Ta₂Si (tantalum silicide) (I4/mcm), +3% biaxial strain in the (110) plane | r2SCAN | atomic volume: 17 Å3/atom
gamma-AlTi | vdW-DF-cx | atomic volume: 16 Å3/atom
GeSi₃ (Fmm2), +2% uniaxial strain along [100] | GFN1-xTB (tight binding) | atomic volume: 24 Å3/atom
HS₂Sc (Cmc2₁) | vdW-DF3-opt2 | atomic volume: 19 Å3/atom
O₆PaPoY (Cmcm) | r2SCAN | atomic volume: 13 Å3/atom
Li-Mg-Ga compound LiMg₆Ga (Amm2) | r2SCAN | atomic volume: 21 Å3/atom
LiMoF₄ (lithium molybdenum fluoride) (Pbcn) | r²SCAN+U | atomic volume: 12 Å3/atom
CdSe (Fm-3m) | r2SCAN | atomic volume: 23 Å3/atom [experiment: CdSe (P63mc): volume = 28.05 Å³/atom (diffraction)]